Simulation summary

PBEsol ΔSCF, scaled to measurement gives Ca2P2Se6 (R-3) an estimated energy of Ce³⁺'s lowest 4f-5d absorption of 2.99 eV.